Simulation summary

crystal & symmetry & case & experiment & theory & remark & result \\
\hline
tetragonal indium monoiodide (InI) & P4/nmm & - & InI (Cmcm): density 5310 kg/m³, cohesive energy 2.35 eV per atom & r2SCAN+rVV10 & - & ρ 5.50 g/cm3; signed distance to the hull of all other phases (positive above) 58 meV atom⁻¹; cohesive energy 2.51 eV per atom \\
tetragonal Tl$_{3}$Lu & I4/mmm & - & - & DFT (r2SCAN) & - & ρ 12.50 g/cm3; signed distance to the hull of all other phases (positive above) 52 meV atom⁻¹; cohesive energy 2.77 eV per atom; electronic DOS g(E$_{F}$) 0.47 per eV per atom \\
tetragonal V$_{3}$Ca$_{2}$O$_{5}$ & P4$_{2}$ & - & - & DFT (PBEsol) & - & ρ 4.84 g/cm3 \\
Ce3Cu3Sb4 & I-43d & - & - & r2SCAN+rVV10 & - & formation energy from the elements -0.9 eV per atom \\
rhombohedral vanadium diboride (VB$_{2}$) & R$\bar{3}$m & - & VB2 (AlB2 type, P6/mmm): resistivity 16 μΩ cm (293 K) & DFT (PBEsol) & doubtful & electron-phonon resistivity at 300 K 25 μΩ cm \\
monoclinic HgK$_{4}$O$_{3}$ & C2/m & - & - & DD-r2SCANH with spin-orbit coupling & - & calculated VBM–CBM gap 3.8 eV \\
trigonal LuTl$_{3}$O$_{4}$ & P3m1 & - & - & HSE06+D3 & - & formation energy from the elements -1.5 eV per atom \\
Ba3Hf3Al2N2 & P-4m2 & - & - & DFT (PBE) & doubtful & formation energy from the elements -0.2 eV per atom \\
C54 titanium disilicide & Fddd & - & formation enthalpy -160 kJ/mol (mass spectrometry) & PET-MAD-S 1.6 (machine-learned potential) & - & formation energy from the elements -0.5 eV per atom \\
trigonal B$_{2}$NP & P3m1 & +0.8% uniaxial strain along [1-100] & - & HSE06@PBE & - & calculated VBM–CBM gap 1.1 eV \\
antifluorite diberyllium boride & - & - & volume 8.49 Å³/atom (diffraction) & DFT (PBEsol) & - & cell volume per atom 8 Å³ per atom \\
monoclinic Hg$_{4}$SiS$_{6}$ & Cc & - & volume 22.96 Å³/atom (diffraction) & hybrid DFT (HSE06) & - & cell volume per atom 24 Å³ per atom \\